| Formula | Symmetry | System | Method | Remark | Result | experimental value |
|---|---|---|---|---|---|---|
| Pnma MoO3(100) on Pnma BaI2(100) | - | - | r²SCAN+rVV10 | - | work of separation per unit area 0.16 J m-2; minimum atom–atom distance between film and substrate 3.21 Å; interface dipole Δ 0.33 eV | - |
| Rb4OBr2 | I4/mmm | (100) facet, 13.5 Å thin film | r²SCAN+D3(BJ) | - | surface IP 2.25 eV | - |
| HgIn2PbI3Cl | P-1 | P1 order with 47% unlike pairs | MACE-MPA-0 (machine-learned potential) | - | enthalpy of formation -0.68 eV/atom | - |
| Y2RhAgGa4 | Amm2 | - | r²SCAN | - | volume per atom 18.6 Å^3/atom | - |
| Hf3Co4Ge2Si2 | Immm | - | r²SCAN | - | DOS at EF 0.40 per eV per atom | - |
| Cu3Au-type Ni3In | - | ε_[110] = -1%, uniaxial | DFT-LDA | - | density of states within about 0.2 eV of the Fermi energy 1.194 states/eV per atom; ⟨vF⟩ 2.119 10⁵ m/s; spin polarisation of the electronic states near the Fermi level -34.80 %; maximum atom-resolved spin moment 0.201 μ_B | - |
| BiNbO3 | P21/c | - | r²SCAN+rVV10 | - | ρ_calc 7.71 g/cm3; energy above the convex hull of competing phases 124 meV per atom; atomization energy per atom 5.76 eV/atom; D(EF) 0.06 per eV per atom | - |
| BaMg2Ag4Zn | R-3m | - | BEEF-vdW | doubtful: it includes the strain energy of another functional's geometry | enthalpy of formation -0.15 eV/atom | - |
| CuIn2WO4 | P1 | - | r²SCAN | the magnetic order is undecided | highest magnetic moment on any atom 0.27 μ_B; volume magnetization μ0M 0.02 T; abs(P(EF)) 45 %; energetic preference for ferromagnetism over the lowest-lying alternative ordering 0.0 meV per magnetic atom | - |
| Si | - | V_{Si}–H_{i} | r²SCAN | - | charge-state transition level (0/1+) referenced to the VBM 0.06 eV; charge-state transition level (1−/0) referenced to the VBM 0.54 eV | - |
| TaB(010) deposited on ZnSe(110) | - | - | r²SCAN+rVV10 | this method failed a lab check: work of separation | work of separation per unit area 2.50 J m-2 | - |
| Ti5Zn2Ga5 | C2/m | neutral Zn vacancy, 36-atom cell | optPBE-vdW | - | density of states within about 0.4 eV of the Fermi energy 0.690 states/eV per atom | - |
| LiAgAt2 | P3m1 | - | r²SCAN+rVV10 shifted to the HSE06 gap | - | refractive index in the long-wavelength limit 2.12; electronic contribution to the dielectric constant 4.51; refractive index at 589 nm 2.28; long-wavelength birefringence 0.005; birefringence at a wavelength of 589 nm 0.048; direct absorption edge (α = 1 μm⁻¹) 2.32 eV | - |
| C12H15N3S2 | Cc | - | r²SCAN+rVV10 | - | average QTAIM atomic volume of C 8.9 Å^3; average QTAIM atomic volume of H 6.9 Å^3; average QTAIM atomic volume of N 14.4 Å^3; average QTAIM atomic volume of S 24.8 Å^3 | - |
| In2ZrBr2I4 | C2/m | - | GGA-PBEsol | - | calculated bandgap energy 1.41 eV | - |
| NbWO4 | I41md | - | r²SCAN, from the optical spectrum | - | intraband plasma frequency 2.29 eV | - |
| MoO3 | Pc | - | r²SCAN and r²SCAN+rVV10 | signs depend on the cell's orientation | EO coefficient r21 4.22 pm/V; EO coefficient r62 -3.77 pm/V; EO coefficient r53 -3.30 pm/V; EO coefficient r51 3.23 pm/V | - |
| SrTiSb | I4/mmm | under biaxial strain of +1% in the (110) plane, other dimensions fixed | GGA-PBEsol | - | density of states within about 0.2 eV of the Fermi energy 1.042 states/eV per atom; elastic strain energy 1.759 meV per atom; average in-plane stress (tensile positive) 1.027 GPa | - |
| BiMg2O2(PO4) | Pnma | Bi on Mg's site, site 4c at 0.41 0.25 0.8, in the growth that favours it most | r²SCAN with HSE06 band edges | further charges may be stable | formation energy with the Fermi level at midgap 0.77 eV | - |
| Y3ZnGa3Sn2 | P-62m | - | r²SCAN | - | λ_dip (reflectance) 570 nm; minimum reflectance of the dip 57 % | - |
| InSnCrCl6 | P3 | +3% shear strain between [1-100] and [11-20] | r²SCAN+rVV10 | - | average nearest-neighbor distance 2.468 Å; d_min(Sn–first shell) 2.681 Å; largest Sn–ligand distance in the first coordination shell 3.179 Å | - |
| Hf5PdZn4 | P4/mmm | - | r²SCAN | - | mean Bader charge on hafnium atoms 1.17 e; mean Bader charge on palladium atoms -1.58 e; mean Bader charge on zinc atoms -1.07 e | - |
| Cs2TeS2 | Cmc21 | - | DD-RSH-CAM with spin-orbit coupling | - | calculated bandgap energy 2.78 eV | - |
| SrPdPtGa5 | Imm2 | - | r²SCAN | - | enthalpy of formation -0.62 eV/atom | - |
| rutile MgF2 | P42/mnm | - | vdW-DF3-opt2 | - | volume per atom 11.1 Å^3/atom | volume = 10.73 Å³/atom (diffraction) |
| Mo(100) deposited on CsH(100) | - | - | r²SCAN+rVV10 | - | minimum atom–atom distance between film and substrate 1.99 Å; interface dipole Δ 3.50 eV | - |
| Ca2MnO4 | Cmce | - | r²SCAN+U | - | calcium electric field gradient (Vzz) -3.19 ×10²¹ V/m²; (Vxx − Vyy)/Vzz at the Ca site 0.98; absolute value of eQV_zz/h at the calcium nucleus 3.14 MHz; highest pure quadrupole resonance frequency of calcium 0.604 MHz; manganese electric field gradient (Vzz) -0.25 ×10²¹ V/m²; (Vxx − Vyy)/Vzz at the Mn site 0.09 | - |
| RhAl3S6 | R-3 | - | r²SCAN | - | volume per atom 17.5 Å^3/atom | - |
| ordered Zr0.5Ti0.5Te2 | P2/m | (100) biaxial strain, ε = -1.2% | DFT-LDA | - | softest optical mode frequency at q = 0 (negative if unstable) 85.83 cm-1 | - |
| LaNi2Ga4 | Pnma | - | r²SCAN | - | ρλ product along the least favorable axis 32.2 ×10⁻¹⁶ Ω m² | - |
| PtBiAs | P213 | - | r²SCAN | - | platinum 5d occupation number per atom 8.8; EF-referenced center of mass of the occupied Pt 5d partial DOS -3.84 eV; bismuth 6s occupation number per atom 1.8; EF-referenced center of mass of the occupied Bi 6s partial DOS -11.04 eV; bismuth 6p occupation number per atom 3.0; EF-referenced center of mass of the occupied Bi 6p partial DOS -3.32 eV | - |
| cubic diamond (C) | - | Ge_{C}–H_{i} | HSE | Ge_C–H_i(0) is lower with its parts further apart | binding energy for Fermi level in the middle of the gap (energy cost of separating the pair) -0.37 eV; binding energy for neutral defects (energy cost of separating the pair) -0.37 eV | - |